Computed values

crystal	space group	case	experiment	method	remark	result
ordered CdTe0.5Se0.5	I-42d	-	-	GW (G0W0 from r2SCAN)	-	calculated smallest direct gap 1.67 eV; QP renormalization factor Z_VBM 0.77; Z factor at the conduction band edge 0.80; calculated E_gap with SO coupling 1.49 eV; calculated minimum direct band gap with spin-orbit coupling 1.49 eV
Rb2AgVS4	Fddd	on the r2SCAN+rVV10 structure	-	DD-r2SCANH with spin-orbit coupling	-	calculated smallest direct gap 3.25 eV
K2AgUCl8	P2/m	-	-	hybrid DFT (HSE06)	-	calculated smallest direct gap 2.00 eV
WInO4F	C2/m	-	-	hybrid DFT (HSE06)	-	calculated smallest direct gap 6.15 eV; calculated E_gap with SO coupling 6.11 eV; calculated minimum direct band gap with spin-orbit coupling 6.13 eV
Mn3Sn5Cl16	P1	-	-	r2SCAN+U+rVV10	-	calculated smallest direct gap 3.06 eV; calculated E_gap with SO coupling 2.92 eV
CdAg2GeS4	Pna2_1	-	band gap 2.32 eV (orthorhombic, Pna2_1), band gap 2.32 eV (UV/vis/NIR diffuse reflectance), density 4.827 g/cm³ (orthorhombic, Pna2_1, X-ray density)	hybrid DFT (HSE06)	-	calculated smallest direct gap 2.02 eV; calculated E_gap with SO coupling 2.01 eV; crystal density 4.71 g cm⁻³; E_hull (compound itself excluded from the hull) -16 meV per atom
TbSb3S6	P21/m	-	-	hybrid DFT (HSE06)	4f levels left out	calculated smallest direct gap 1.53 eV; calculated E_gap with SO coupling 1.49 eV; calculated minimum direct band gap with spin-orbit coupling 1.50 eV
PbZnP8	P4/nmm	-	-	hybrid DFT (HSE06)	-	calculated smallest direct gap 0.58 eV
CuLi6B4O10	P-1	-	-	hybrid DFT (HSE06)	-	calculated smallest direct gap 4.94 eV
NbUKO6	Pnma	-	-	hybrid DFT (HSE06)	-	calculated smallest direct gap 3.92 eV; calculated E_gap with SO coupling 3.69 eV; calculated minimum direct band gap with spin-orbit coupling 3.69 eV
YNbRh2Sb2	Pmn21	-	-	hybrid DFT (HSE06)	-	calculated smallest direct gap 1.40 eV; calculated E_gap with SO coupling 1.07 eV; calculated minimum direct band gap with spin-orbit coupling 1.38 eV
C10H9NO4	P-1	-	-	r2SCAN+rVV10	-	calculated smallest direct gap 2.47 eV
V3In2Ag3O12	Ia-3d	-	-	r2SCAN+U	-	calculated smallest direct gap 2.40 eV
Li2NaAsS4	Pmn2_1	-	-	hybrid DFT (HSE06)	-	calculated smallest direct gap 3.46 eV; calculated E_gap with SO coupling 3.36 eV
ScYO2S	P3m1	-	-	hybrid DFT (HSE06)	-	calculated smallest direct gap 4.15 eV; calculated E_gap with SO coupling 3.64 eV
NpRhPr2O8	P-1	-	-	hybrid DFT (HSE06)	4f levels left out	calculated smallest direct gap 1.69 eV
V2TaBaO8	P1	-	-	hybrid DFT (HSE06)	-	calculated smallest direct gap 2.02 eV; calculated E_gap with SO coupling 1.87 eV
Sr7Mn4O13	P21/c	-	-	r2SCAN+U	-	calculated smallest direct gap 2.45 eV
LiNbO3-type TaLiO3	-	based on the r2SCAN crystal structure	smallest direct gap 4.9 eV (298 K)	G0W0 from r2SCAN	-	calculated smallest direct gap 5.92 eV
CdCl2	R-3m	-	band gap 6.4 eV (single crystal, near-normal-incidence reflectance)	RPBE	it relaxed far from the starting structure	calculated smallest direct gap 3.72 eV
ordered Rb0.5K0.25Na0.25Br	P2/m	-	-	r2SCAN+rVV10	-	calculated smallest direct gap 4.78 eV
RbCdBr3	Pnma	-	-	hybrid DFT (HSE06)	-	calculated smallest direct gap 2.62 eV; calculated E_gap with SO coupling 2.54 eV
HfLaSbO6	P312	-	-	hybrid DFT (HSE06)	-	calculated smallest direct gap 5.23 eV
InRbTe2	I4/mcm	-	-	hybrid DFT (HSE06)	-	calculated smallest direct gap 2.17 eV; calculated E_gap with SO coupling 1.58 eV; calculated minimum direct band gap with spin-orbit coupling 2.14 eV